{"compound": "Zn2PtSc", "space_group": "#225", "method": "r2SCAN meta-GGA", "absorptive part of the interband relative permittivity at 3 eV": 9.2, "absorptive part of the interband relative permittivity at 5 eV": 14}
{"compound": "In2Cs8O7", "space_group": "#14", "method": "r2SCAN+rVV10", "ΔE_hull [meV atom⁻¹]": 0.0, "cohesive energy [eV atom⁻¹]": 3.39, "density [g/cm³]": 5.34}
{"compound": "Pd2FeSe2", "space_group": "#72", "method": "r2SCAN meta-GGA", "theoretical energy band gap [eV]": 0.00}
{"compound": "Sn2Al2Sr3", "space_group": "#71", "method": "r2SCAN meta-GGA", "shear modulus G [GPa]": 28.3, "elastic modulus (E) [GPa]": 68.5, "Poisson's ratio (μ)": 0.21, "density [g/cm³]": 4.12, "bulk modulus [GPa]": 38.7, "elastic anisotropy index Aᵁ": 0.22}
{"compound": "Ag6SbAsS6", "space_group": "R3", "method": "r2SCAN with spin–orbit coupling", "thermopower of the undoped material at 600 K assuming DOS-proportional scattering [μV K⁻¹]": 377, "thermopower of the undoped material at 900 K assuming DOS-proportional scattering [μV K⁻¹]": 352}
{"compound": "NbO2", "space_group": "#5", "method": "r2SCAN meta-GGA", "remark": "may be too low, without LO-TO splitting", "high-frequency edge of the phonon DOS [cm^-1]": 834}
{"compound": "Ag2BaSiS4", "space_group": "#23", "method": "PET-MAD-S 1.6+D3(BJ) (machine-learned potential)", "volume per atom [A^3/atom]": 22.5}
{"compound": "InMg2PN4", "space_group": "#31", "method": "r2SCAN meta-GGA", "u_rms(P) along a at 298 K [angstrom]": 0.054, "b-axis RMS displacement of P at 298 K [angstrom]": 0.054, "rms vibrational amplitude of phosphorus in the c direction at 298 K [angstrom]": 0.054, "u_rms(N) along a at 298 K [angstrom]": 0.068, "b-axis RMS displacement of N at 298 K [angstrom]": 0.066, "rms vibrational amplitude of nitrogen in the c direction at 298 K [angstrom]": 0.069}
{"compound": "Au3F8", "space_group": "#14", "method": "r2SCAN+rVV10", "paramagnetic Curie–Weiss temperature [K]": 1.3}
{"compound": "Cs3Bi2Br9", "space_group": "P-3m1", "system": "on the r2SCAN+rVV10 structure", "measured": "optical gap = 2.62 eV (powder, absorption edge)", "method": "evGW0", "theoretical energy band gap [eV]": 4.28}
{"compound": "PtMg2SrGe", "space_group": "#107", "method": "r2SCAN meta-GGA", "B0 [GPa]": 63}
{"compound": "Al2RbKTe4", "space_group": "#10", "method": "HSE06 hybrid DFT", "theoretical energy band gap [eV]": 2.46}
{"compound": "Cu2SrAs2 (100) surface", "space_group": "#129", "system": "10.6 Å film", "method": "r2SCAN meta-GGA", "D(E) averaged from about 0.2 eV below to about 0.2 eV above EF [states/eV per atom]": 0.321}
{"compound": "Zn4Ni2Y", "system": "(100)-cut slab, about 10 Å thick (on the ordered crystal's own axes), with Ag for the outermost Zn", "method": "DFT (PBEsol)", "mean NN distance [angstrom]": 2.527, "geometric thickness (center to center of the outermost atoms) [angstrom]": 9.060, "shortest interatomic distance between a substituted site and the remainder of the film [angstrom]": 2.589}
{"compound": "BaC2O4·2H2O", "space_group": "P21/c", "method": "r2SCAN+rVV10", "VB1–VB2 splitting [eV]": 0.00}
{"compound": "Fe7CoB4", "space_group": "#38", "system": "at 3 GPa", "method": "SevenNet-0 (machine-learned potential)", "volume per atom [A^3/atom]": 8.8}
{"compound": "O1-NiO2", "space_group": "#164", "system": "O(i), in equilibrium with the phases into which the crystal would decompose", "method": "r2SCAN+rVV10 with HSE06 band edges", "remark": "further charges may be stable", "ΔEf(q = 0) with the Fermi energy at the VBM [eV]": 1.64}
{"compound": "Ag8Cu4La", "space_group": "#139", "method": "r2SCAN meta-GGA", "absorptive part of the interband relative permittivity at 0.5 eV": 132, "absorptive part of the interband relative permittivity at 0.75 eV": 93, "absorptive part of the interband relative permittivity at 1 eV": 55, "absorptive part of the interband relative permittivity at 1.25 eV": 30, "absorptive part of the interband relative permittivity at 1.5 eV": 18, "absorptive part of the interband relative permittivity at 2 eV": 8.4}
{"compound": "FeMnVSi (110) surface", "space_group": "#216", "system": "no spin", "method": "r2SCAN meta-GGA", "work function φ [eV]": 4.73}
{"compound": "Y3Zr2N4", "space_group": "P-3m1", "method": "r2SCAN+rVV10", "first-neighbor distance r(Zr–N) [angstrom]": 2.30, "first-neighbor distance r(Y–N) [angstrom]": 2.40}
{"compound": "Hf4Zr3C7", "space_group": "R3m", "system": "neutral Hf vacancy (site 2 of 4), 42-atom cell, from the pure elements", "method": "r2SCAN+SOC", "remark": "doubtful: it includes the strain energy of another functional's geometry", "energy of formation [eV]": 9.88}
{"compound": "CaBaF4", "space_group": "#123", "method": "r2SCAN meta-GGA", "remark": "without LO-TO splitting", "ω_max(Γ) [cm^-1]": 367}
{"compound": "Al3Pt2NiZrHf2", "space_group": "#38", "method": "r2SCAN meta-GGA", "CIELAB lightness": 79, "redness (a*)": 0.00, "CIELAB b*": 3, "chroma in the CIE L*a*b* colour space": 3}
{"compound": "Ni2SbSe2 bilayer", "method": "r2SCAN+rVV10", "remark": "this method failed a lab check: work of separation", "energy per unit area required to separate the layers [J m⁻²]": 0.50}
{"compound": "In7AuLa2", "space_group": "#99", "method": "r2SCAN meta-GGA", "first-neighbor distance r(Au–In) [angstrom]": 2.62, "closest In–In contact distance [angstrom]": 2.72, "first-neighbor distance r(La–In) [angstrom]": 3.57}
{"compound": "In4MnMgS8", "space_group": "#160", "system": "at 300 K", "method": "r2SCAN meta-GGA", "Λ_median of heat-carrying phonons [nm]": 140, "median group velocity vg of the heat carriers [km s⁻¹]": 2.8, "median τph (heat carriers) [ps]": 45}
{"compound": "AlIn2AsP2", "space_group": "#5", "method": "r2SCAN+rVV10", "enthalpy of formation [eV atom⁻¹]": -0.45}
{"compound": "Zn3Au4Zr", "space_group": "#123", "method": "r2SCAN+SOC", "enthalpy of formation [eV atom⁻¹]": -0.34}
{"compound": "K2Mo2O11Se2", "space_group": "#62", "method": "r2SCAN shifted to the HSE06 gap", "threshold energy for direct absorption of 1 per micrometer [eV]": 4.08, "theoretical absorption edge offset above Eg [eV]": 0.02, "threshold energy for direct absorption of 10 per micrometer [eV]": 4.27, "direct absorption coefficient at 589 nm [per μm]": 0.00, "limiting efficiency of a 0.5-micrometre-thick solar cell based on the direct absorption spectrum [%]": 0.0}
{"compound": "Zn2VO9P2 (310) surface", "space_group": "#108", "system": "O termination above O, O and ZnOP", "method": "r2SCAN+U", "surface energy [J m⁻²]": 0.76}
{"compound": "Au9Ag2Ca3", "space_group": "#71", "method": "r2SCAN meta-GGA", "orbital-resolved DOS at EF for Ca 3d (eV⁻¹ per Ca atom)": 0.21, "orbital-resolved DOS at EF for Ag 4d (eV⁻¹ per Ag atom)": 0.035, "orbital-resolved DOS at EF for Au 5d (eV⁻¹ per Au atom)": 0.053}
{"compound": "V2Nb2C3", "space_group": "#160", "method": "HSE06 hybrid DFT", "D(E) averaged from about 0.2 eV below to about 0.2 eV above EF [states/eV per atom]": 0.403}